Measured properties

- Cr2Ti (C15 Cu2Mg type, Fd-3m, 24 atoms per cell, low-temperature phase): unit cell volume (measured) 334.7 Å³
- AuSn (δ, P63/mmc, Z = 2): unit cell volume (measured) 89.29 Å³
- MnH6SO6 (Pnma, 56 atoms per cell, diffraction): unit cell volume (measured) 525.8 Å³
- K3Bi (HT, BiF3 type, Fm-3m, Z = 4, phase stable above 673 K): unit cell volume (measured) 682.6 Å³
- Mn2O3 (bixbyite, Ia-3, Z = 16): unit cell volume (measured) 835.6 Å³
- LaAs (rock salt, Fm-3m, Z = 4): unit cell volume (measured) 231.5 Å³
- ZrSiO4 (I41/amd, 24 atoms per cell, diffraction): unit cell volume (measured) 262.5 Å³
- Li (bcc, Im-3m, 2 atoms per cell, 293 K): unit cell volume (measured) 43.2 Å³
- RbSnF3 (P21/c, 80 atoms per cell, 296 K, diffraction): unit cell volume (measured) 1651 Å³
- Li2S (Fm-3m, Z = 4, diffraction): unit cell volume (measured) 187.4 Å³
- C4H3ClN (Pca21, 72 atoms per cell, 293 K, diffraction): unit cell volume (measured) 814.2 Å³
- CsC4O2N2H3S (C2/m, 52 atoms per cell, 300 K, diffraction): unit cell volume (measured) 715.1 Å³
- MnO (NaCl type, Fm-3m, Z = 4, defective or distorted structure): unit cell volume (measured) 87.82 Å³
- H16PdC6N2Cl2 (Cc, 108 atoms per cell, 100 K, diffraction): unit cell volume (measured) 1024 Å³
- C10H5FN2 (P-1, 36 atoms per cell, 293 K, diffraction): unit cell volume (measured) 423.9 Å³
- TiF3 (VF3 type, R-3c, hexagonal axes, 24 atoms per cell): unit cell volume (measured) 348.8 Å³
- CdS (β (cubic), F-43m, Z = 4): unit cell volume (measured) 196.9 Å³
- NH4H2PO4 (tetragonal KDP type, I-42d, Z = 4, 298 K): unit cell volume (measured) 426.6 Å³
- NiTa2O6 (trirutile, P42/mnm, Z = 2): unit cell volume (measured) 204 Å³
- XeF2 (I4/mmm, 6 atoms per cell, single crystal, 100 K, single-crystal X-ray diffraction): unit cell volume (measured) 124.4 Å³
- RhSb (Pnma, 8 atoms per cell): unit cell volume (measured) 146.5 Å³
- Au2Bi (maldonite (Cu2Mg type), Fd-3m, Z = 8, 298 K, X-ray diffraction): unit cell volume (measured) 504 Å³
- ZnRh2O4 (Fd-3m, Z = 8, powder): unit cell volume (measured) 622.8 Å³
- Ni2GeO4 (spinel, Fd-3m, Z = 8): unit cell volume (measured) 557.6 Å³
- Cr2As (P4/nmm, 6 atoms per cell, diffraction): unit cell volume (measured) 81.86 Å³
- Li2BeF4 (Be2SiO4 type, R-3, hexagonal axes, Z = 18, single crystal, hexagonal cell, single-crystal X-ray diffraction): unit cell volume (measured) 1363 Å³
- HoIn3 (Pm-3m, 4 atoms per cell, diffraction): unit cell volume (measured) 95.44 Å³
- TiH8C4NO10 (P6422, 72 atoms per cell, 298 K, diffraction): unit cell volume (measured) 753.8 Å³
- MgSiO3 (Pnma, 20 atoms per cell, 298 K, diffraction): unit cell volume (measured) 162.7 Å³
- Gd6FeBi2 (P-62m, 9 atoms per cell, 120 K, diffraction): unit cell volume (measured) 255.9 Å³
- Na2TiF6 (hexagonal, P-3m1, 27 atoms per cell): unit cell volume (measured) 376 Å³
- Fe2AgS3 (Cmce, 48 atoms per cell, diffraction): unit cell volume (measured) 977.3 Å³